According to PBE0@PBE, ordered ZnSe0.5Te0.5 (space group P-4m2, #115) ((001)-plane biaxial strain: -3.6%, cell clamped out of plane) has a calculated E_gap of 2.74 eV. When unstrained ZnSe0.5Te0.5 (alloy, F-43m) is measured, the band gap is 2.3 eV.
According to DFT (r2SCAN), TaVRe2 (space group Fm-3m, #225) has a bulk modulus K of 295 GPa.
According to DFT-PBE, NaTl2TaS4 (space group Ama2) has a formation energy of -0.84 eV/atom.
At the DFT (r2SCAN) level, KRuO2(OH) (space group I41/amd, #141) shows a max. atomic moment of 1.02 μB, a magnetization of 0.00 T and an energy by which FM order is favored over the best competing order of -78.1 meV per magnetic atom.
According to DFT-PBEsol, B2 TiRu (space group Pm-3m) has a room-temperature resistivity of 5.1 μΩ-cm.
At the DFT-PBE level, ordered Mg0.5Zn0.5Se (space group R-3m, #166) shows a min. optical phonon freq. at Γ (imag. as negative) of 71.27 cm^-1.
According to HSE06+D3, AlSeBr (space group Pca21, #29) has a volume of 27.3 Å³/atom.
According to rev-vdW-DF2, ordered NI0.5Br0.5O3 (space group P1, #1) has a calculated density of 3.08 g/cm^3.
According to DFT (r2SCAN), Sr12Ni2Sn5 (space group P-6, #174) has a formation energy of -0.51 eV/atom.
According to DFT-PBE, GdCo4B4 (space group P42/nmc) has a magnetization M of 0.80 μ_B/atom.
At the r²SCAN+U level, NaMnCrF6 (space group P321, #150) (remark: the magnetic order is undecided) shows a max. atomic moment of 4.27 μB, a magnetization of 0.83 T and an energy by which FM order is favored over the best competing order of 0.0 meV per magnetic atom. In experiments on NaMnCrF6 (phase not stated), the saturation moment per atom is 0.67 μB (4.2 K).
According to hybrid DFT (HSE06), Li5Ca9(BO3)7F2 (space group P1, #1) has a calculated Eg^dir of 6.02 eV.
At the PBE0 level, cubic aluminum arsenide shows a calculated E_gap of 2.96 eV. When it is measured, the band gap is 2.2 eV (298 K).
According to Stillinger-Weber (force field), HgZnSSe (space group R3m) has a min. optical phonon freq. at Γ (imag. as negative) of 68.90 cm^-1.
At the r²SCAN+U level, La2CuFeO6 (space group R-3, #148) shows a volume of 11.8 Å³/atom.
At the DFT (r2SCAN) level, Fe2RhAu2 (space group I4/mmm, #139) shows a volume of 14.9 Å³/atom.
At the PBEsol, fully quasi-harmonic level, U2OsC2 (space group I4/mmm) shows a mean linear thermal expansion coefficient at 300 K (full QHA, PBEsol) of 5.8 ×10⁻⁶ K⁻¹.
According to DFT (r2SCAN), Re2Co2BeSi (space group C2/m, #12) has a calculated density of 13.24 g/cm^3, an energy relative to the most stable decomposition products of 20 meV per atom, an E_coh of 5.81 eV/atom and an electronic DOS g(EF) of 0.53 per eV per atom.
According to DFT-PBEsol, MgCu2 (space group P6/mmm, #191) (constrained to the LaCu2 lattice) has a bulk modulus K of 14 GPa. As measured, unstrained MgCu2 (Fd-3m) has a bulk modulus of 88.8 GPa (single crystal, 200 K, adiabatic, from single-crystal elastic constants).
At the HSE06@PBE level, CaF2 (space group Fm-3m) (+1% biaxial strain in the (111) plane) shows a calculated lowest direct bandgap of 9.713 eV. Experiment gives unstrained CaF2 (fluorite, Fm-3m) a smallest direct gap of 11.7 eV (single crystal, Γ15-Γ1 interband transition, above exciton peak, reflection spectra).
According to PBEsol with the coupling to phonons, Ca3Au5 (space group P-62m, #189) has an electronic heat capacity coefficient γel of 7.59 mJ/(mol K²).
According to DFT (r2SCAN), CsCl-type MnHg has a calculated density of 11.62 g/cm^3, an energy relative to the most stable decomposition products of 41 meV per atom, an E_coh of 1.80 eV/atom and an electronic DOS g(EF) of 0.46 per eV per atom.
According to DFT (r2SCAN), bismuth chloride (BiCl3) (space group Cmcm, #63) has a magnetization M of 0.00 μ_B/atom.
According to DFT-PBEsol, B2 ruthenium aluminide (applied [110]–[001] shear of +3%) has an average nearest-neighbour interatomic distance of 2.541 Å, a minimum first-shell distance around Ru of 2.541 Å and a first-shell Ru bond distance (max.) of 2.613 Å.
According to DFT (r2SCAN), Ba8HfSn7O24 (space group Pm-3m) has a formation energy of -2.62 eV/atom.
At the r²SCAN with the coupling to phonons level, CoBe2Si (space group I4/mmm) shows an electronic specific heat coefficient γ calculated with r2SCAN of 7.04 mJ/(mol K²).
According to r²SCAN+rVV10, YSnF7 (space group P21, #4) has a calculated density of 4.36 g/cm^3, an energy relative to the most stable decomposition products of 10 meV per atom and an E_coh of 5.10 eV/atom.
According to DFT (r2SCAN), chalcopyrite CuBS2 has a r2SCAN high-frequency relative permittivity of 7.78.
At the r²SCAN+U level, FeReF7 (space group Cm, #8) shows a calculated density of 5.00 g/cm^3.
At the DFT-PBEsol level, the (110) facet of RuCoAl2 (space group P4/mmm, #123) (4.1 Å thick film) shows an electron work function of 4.81 eV.
According to DFT-PBEsol, Nb3Au5 (space group Im-3m) has a volume of 17.4 Å³/atom.
At the r²SCAN+rVV10 level, rock salt calcium telluride shows a volume of 32.0 Å³/atom. In the lab, CaTe (Fm-3m) shows a volume of 31.93 Å³/atom (diffraction).